DFT results

Task: estimate the r²SCAN result for Cu11V6O26 (P-1).
Answer: Pugh ratio (K/G) 1.86, longitudinal acoustic velocity 5.41 km s⁻¹, v_t 3.03 km s⁻¹, mean sound velocity v_m 3.37 km s⁻¹, T_D 446 K and κ_min 1.3 W/m-K

Task: estimate the HSE06+D3(BJ) result for N (P-1) (+0.75% uniaxial strain along [010]).
Answer: calculated E_g^dir 9.213 eV and hole conductivity effective mass (directional harmonic mean) 4.893 mₑ
Measurements on N2 (Pa-3) find an optical gap of 8.5 eV (film, 6 K, VUV absorption).

Q: What does rev-vdW-DF2 give for ordered Sn₀.₆₂₅Ge₀.₃₇₅O (P4mm) ((001)-plane biaxial strain: +2.4%)?
A: The cell parameter a is 3.846 Å, the cell length c is 18.42 Å, the mass per unit volume is 5.726 g/cm³, the average nearest-neighbour interatomic distance is 2.190 Å, the smallest first-neighbour distance of tin is 2.243 Å and the maximum first-shell bond length around tin is 2.252 Å.

Q: What does HSE06 with spin–orbit coupling give for negative charge carriers (e⁻) in lithium scandium oxide (LiScO₂) (I4₁/amd)?
A: The S (300 K, doping 1e+18 cm⁻³) is -466 μV/K, the S (300 K, doping 1e+19 cm⁻³) is -271 μV/K, the S (300 K, doping 1e+20 cm⁻³) is -104 μV/K and the S (300 K, doping 1e+21 cm⁻³) is -54 μV/K.